DFT results

At the r2SCAN+D3(BJ) level, V_Al× (site 2 of 4) in GaAl₂N₃ (P3m1) (48 atoms per supercell) shows a theoretical largest eigenvalue gap in the neighborhood of the Fermi level of 1.384 eV and a theoretical electronic gap between occupied and empty levels of 0.421 eV. Experiment gives GaAl2N3 (alloy, P63mc) a band gap of 4.87 eV (film, optical transmittance and reflectance).

According to DFT (PBE), manganese sulfide (R3̄m) has a theoretical largest eigenvalue gap in the neighborhood of the Fermi level of 0.715 eV and a theoretical electronic gap between occupied and empty levels of 0.715 eV.